Computed values

orthorhombic Lu$_{3}$TaO$_{7}$ (#62)
functional: r2SCAN meta-GGA
splitting of the top two valence bands: 0.00 eV

trigonal SrNbVO$_{6}$ (#143), (10$\bar{1}$0) surface plane, half a plane of SrO$_{2}$ termination above Nb, from the bulk band edges
functional: r2SCAN meta-GGA
surface EA: 4.02 eV

monoclinic Ag$_{3}$InAl (#14)
functional: r2SCAN meta-GGA
Ag 4d PDOS per atom integrated over occupied states: 9.8
mean energy of the filled silver 4d states measured from the Fermi level: -5.46 eV
In 5s PDOS per atom integrated over occupied states: 1.2
mean energy of the filled indium 5s states measured from the Fermi level: -6.14 eV
In 5p PDOS per atom integrated over occupied states: 2.5
mean energy of the filled indium 5p states measured from the Fermi level: -3.79 eV

C14 Laves phase TaFe$_{2}$
functional: r2SCAN meta-GGA
frequency-pressure slope of the highest phonon mode: 3.0 cm-1/GPa
mode Grüneisen parameter of the highest-frequency phonon: 1.48
minimum mode Grüneisen parameter for frequencies at or above 50 cm-1: 0.4
bulk modulus: 194 GPa

trigonal In$_{2}$SeS$_{2}$ (#164)
functional: r2SCAN+SOC
remark: The undoped crystal's own electrons and holes change the coefficient by 10 μV/K or more up to 10¹⁸ per cm³ at 600 K and up to 10²⁰ at 900 K, and the second set's often at heavier doping and lower temperature too. Those values, of which some even have their sign reversed, hang on the gap, and on giving electrons and holes the same relaxation time. r2SCAN usually makes a gap too narrow. HSE06 gives these bands a gap of 1.02 eV
600 K intrinsic carrier concentration: 2.8e+17 per cm³
900 K intrinsic carrier concentration: 4.4e+18 per cm³

FeMoSbO6 (P42nm)
functional: HSE06 hybrid DFT
largest unsigned sphere-projected magnetic moment among iron sites: 3.41 μB
largest unsigned sphere-projected magnetic moment among molybdenum sites: 0.53 μB

trigonal Rb$_{3}$TlBe$_{2}$F$_{8}$ (#164)
functional: r2SCAN meta-GGA
conduction-band density-of-states effective mass: 4.6 m0
effective density of states in the conduction band at 300 K: 2.5e+20 per cm³
CB1–CB2 separation: 0.49 eV
effective hole mass: 16 m0
hole density-of-states effective mass: 15 m0
effective density of states at the valence band edge at 300 K: 1.4e+21 per cm³

CaSmCuO3Cl (P4/nmm), at 300 K
functional: r2SCAN meta-GGA
median heat-carrier speed in the most thermally conductive direction: 2.5 km s⁻¹
median lifetime of heat-carrying phonons along the direction of highest thermal conductivity: 2.0 ps

rosiaite (PbSb$_{2}$O$_{6}$)
functional: MACE-MPA-0 (machine-learned potential)
cell volume per atom: 15.3 Å³/atom
measured: volume 14.49 Å³/atom (diffraction)

orthorhombic ScHf$_{2}$Ag (#51)
functional: r2SCAN meta-GGA
Sc 3d PDOS per atom integrated over occupied states: 1.8
mean energy of the filled scandium 3d states measured from the Fermi level: -1.50 eV
Hf 5d PDOS per atom integrated over occupied states: 3.1
mean energy of the filled hafnium 5d states measured from the Fermi level: -1.68 eV
Ag 4d PDOS per atom integrated over occupied states: 9.7
mean energy of the filled silver 4d states measured from the Fermi level: -5.31 eV

monoclinic CoV$_{2}$O$_{6}$ (#14)
functional: r2SCAN+U
formation energy from the elements: -2.09 eV per atom

Cs2K3NaH4F2 (C2), +1.5% biaxial strain in the (001) plane
functional: r2SCAN meta-GGA
calculated min. direct gap: 3.632 eV